Compound & Space group & System & Functional & Remark & Result & experiment \\
\hline
MgCdGe2P4 & I-4 & - & r2SCAN+SOC & - & undoped electrical conductivity over relaxation time along the a axis at 900 K 0.00025 ×10¹⁸ per Ω m s; relaxation-time-normalized electrical conductivity of the undoped crystal parallel to the c axis at 900 K 0.00027 ×10¹⁸ per Ω m s & - \\
Na$_2$GaF$_5$ & P4/mmm, #123 & - & HSE06 & without LO-TO splitting & highest optical phonon frequency at Γ 627 cm⁻¹ & - \\
BaSrTaNbO$_7$ & P1, #1 & - & MACE-MPA-0+D3(BJ) (machine-learned potential) & doubtful: it relaxed to a cell whose proportions differ from the given one's by over 8% & bulk modulus 57 GPa & - \\
LaSc3O6 & R-3 & - & HSE06 & - & formation energy per atom -3.59 eV/atom & - \\
La$_4$Si$_2$O$_7$Se$_3$ & I4$_1$/amd, #141 & O monovacancy, Wyckoff position 16h (0, 0.03, 0.17) & HSE06 & further charges may be stable & (2+/0) defect level above the top of the valence band 1.45 eV; (2+/0) defect level below the bottom of the conduction band 1.87 eV & - \\
La3Ni2Rh2Ge4 & Immm & - & r2SCAN & - & reflectance dip wavelength 560 nm; reflectance R(λ$_{dip}$) 43 % & - \\
Fe$_3$Co & Imma, #74 & - & r2SCAN+SOC & - & MAE 0.014 meV per magnetic atom; magnetic hardness parameter 0.20; magnetization due to electron spin 2.49 T & Fe3Co (phase not stated): saturation magnetisation 2.504 T (298 K) \\
YNiTiS$_5$ & Pbam, #55 & - & r2SCAN+rVV10 & - & site magnetic moment (max.) 0.79 Bohr magnetons; μ_0M_s 0.08 T; absolute value of the spin polarization at E$_F$ 100 %; FM stabilisation energy against the most favourable competing order 13 meV per magnetic atom & - \\
C$_{12}$H$_{16}$Br$_2$CuN$_4$O$_2$ & P-1, #2 & - & r2SCAN+rVV10 & - & mean Bader basin volume V$_{Bader}$ of N 13.9 Å^3; mean Bader basin volume V$_{Bader}$ of H 6.0 Å^3; mean Bader basin volume V$_{Bader}$ of Cu 11.6 Å^3; mean Bader basin volume V$_{Bader}$ of C 9.0 Å^3; mean Bader basin volume V$_{Bader}$ of O 13.9 Å^3; mean Bader basin volume V$_{Bader}$ of Br 35.8 Å^3 & - \\
α-TiNBr & Pmmn, #59 & - & HSE06+D3 & - & formation energy per atom -1.53 eV/atom & - \\
WK2Br6 & I4/m & - & r2SCAN+U+rVV10 & - & separation of the two highest valence bands in the VBM spin channel 0.00 eV & - \\
SrCuInS$_3$ & P2$_1$/m, #11 & - & r2SCAN & - & elastic constant C$_{46}$ 1.4 GPa & - \\
LuNiGe$_2$ & Immm, #71 & - & r2SCAN & - & imaginary dielectric function ε$_2$ (interband only) at 0.5 eV 43; imaginary dielectric function ε$_2$ (interband only) at 0.75 eV 26; imaginary dielectric function ε$_2$ (interband only) at 1 eV 21; imaginary dielectric function ε$_2$ (interband only) at 1.25 eV 24; imaginary dielectric function ε$_2$ (interband only) at 1.5 eV 24; imaginary dielectric function ε$_2$ (interband only) at 2 eV 20 & - \\
Zr$_3$TaN$_4$ & R-3m, #166 & - & r2SCAN & - & formation energy per atom -1.71 eV/atom & - \\
Ho$_3$N$_2$ & P-3m1, #164 & - & r2SCAN+D4 & - & D$_{calc}$ 9.83 g cm⁻³; energy above the convex hull of competing phases 36 meV per atom; electronic DOS g(E$_F$) 0.27 per eV per atom & - \\
LaNi2P2 & P4/nmm & - & r2SCAN & - & imaginary dielectric function ε$_2$ (interband only) at 0.5 eV 43; imaginary dielectric function ε$_2$ (interband only) at 0.75 eV 45; imaginary dielectric function ε$_2$ (interband only) at 1 eV 28; imaginary dielectric function ε$_2$ (interband only) at 1.25 eV 17; imaginary dielectric function ε$_2$ (interband only) at 1.5 eV 15; imaginary dielectric function ε$_2$ (interband only) at 2 eV 15 & - \\
Sr2CaPd4Bi3 & P-4m2 & - & r2SCAN+rVV10 & - & imaginary dielectric function ε$_2$ (interband only) at 3 eV 11; imaginary dielectric function ε$_2$ (interband only) at 5 eV 6.1 & - \\
pyrite FeS$_2$ & Pa-3, #205 & - & MS2 & - & elastic tensor component C$_{33}$ 384 GPa; elastic tensor component C$_{44}$ 119 GPa; elastic tensor component C$_{66}$ 119 GPa & C44 109.4 GPa (cubic, single crystal) \\
Pb4CdTe5 & I4/m & - & r2SCAN & doubtful: the gap is so narrow that the bands may be inverted & harmonic mean of the directional hole effective masses 0.215 m0 & - \\
SrFePu$_2$N$_4$ & Cmcm, #63 & - & r2SCAN & - & DOS(E$_F$) (with SOC) 0.40 per eV per atom & - \\
PuI$_3$ & Cmcm, #63 & - & r2SCAN+rVV10 & - & magnetic moment per atom 1.25 Bohr magnetons per atom & - \\
RbMnF$_4$·H$_2$O & C2/c, #15 & (101) surface plane, H (out of FH) termination above Rb, F (out of FH) and O & r2SCAN+U & - & surface energy σ 0.38 J/m² & - \\
Ru4CeSb12 & Im-3 & - & LDA & - & isotropic shear modulus 63.7 GPa; isotropic Young's modulus 161 GPa; isotropic Poisson ratio ν 0.263; elastic tensor component C$_{11}$ 230 GPa; elastic tensor component C$_{12}$ 54.6 GPa; elastic tensor component C$_{13}$ 54.6 GPa & C11 155 GPa (filled skutterudite, single crystal, 4.2 K, ultrasonic phase comparison) \\
Pb$_3$ZrTi$_2$O$_9$ & Cm, #8 & Tl incorporated on the Pb sublattice, 2a site at (0.33, 0, 0.33) & HSE06 & - & (+/-) defect level above the top of the valence band 0.59 eV; (+/-) defect level below the bottom of the conduction band 2.79 eV & - \\
Bi$_3$GaS$_6$ & Cmc2$_1$, #36 & Fe incorporated on the Ga sublattice, in the growth limit that most favours this defect & r2SCAN+rVV10 with HSE06 band edges & further charges may be stable & defect formation energy ΔH$_D$,q (q = +3, E$_F$ = E$_V$) -0.72 eV; defect formation energy ΔH$_D$,q (q = +2, E$_F$ = E$_V$) -0.29 eV; defect formation energy ΔH$_D$,q (q = +1, E$_F$ = E$_V$) 0.12 eV; defect formation energy ΔH$_D$,q (q = 0, E$_F$ = E$_V$) 0.54 eV; defect formation energy ΔH$_D$,q (q = -1, E$_F$ = E$_V$) 2.14 eV; defect formation energy ΔH$_D$,q (q = -2, E$_F$ = E$_V$) 4.41 eV & - \\
Mg$_2$PdIn$_8$ & P4/mmm, #123 & - & r2SCAN & - & bulk modulus 52 GPa & - \\
Na$_2$Mn$_2$SnS$_6$ & C2/m, #12 & - & r2SCAN & - & density-of-states mass of conduction electrons 7.9 m0; effective density of states in the conduction band at 300 K 5.5e+20 cm⁻³; CB1–CB2 separation within the CBM spin channel 0.00 eV; effective hole mass 3.9 m0; density of states effective mass of holes 8.6 m0; N$_v$ at 300 K 6.4e+20 cm⁻³ & - \\
a-In–Ga–O (24 at.% In, 16 at.% Ga and 60 at.% O) & - & - & r2SCAN & a learned potential made the glass & dielectric constant κ (static) 16.4 & - \\
Sc$_2$SeS & R-3m, #166 & - & r2SCAN & - & shear modulus G 51.3 GPa; Young's modulus 131 GPa; Poisson's ratio (μ) 0.27; D$_{calc}$ 4.39 g cm⁻³; hydrostatic bulk modulus 95.7 GPa; Ranganathan–Ostoja-Starzewski anisotropy index 1.4 & - \\
Li$_5$MgSbSe$_2$ & Imm2, #44 & - & HSE06 & - & computed E$_g$ (direct) 2.12 eV; computed fundamental gap including spin–orbit effects 2.09 eV & - \\
RhF$_4$ & Fdd2, #43 & calculated at 300 K & r2SCAN & - & intragrain lattice thermal conductivity along a for a grain size of 100 nm 3.5 W/(m·K); lattice thermal conductivity along the b axis within a single 100 nm grain 4.5 W/(m·K); lattice thermal conductivity κ$_L$ of an individual 100 nm crystallite along the c axis 2.0 W/(m·K) & - \\
TaRhAl$_2$ & P4/mmm, #123 & - & r2SCAN & - & imaginary dielectric function ε$_2$ (interband only) at 3 eV 12; imaginary dielectric function ε$_2$ (interband only) at 5 eV 7.7 & - \\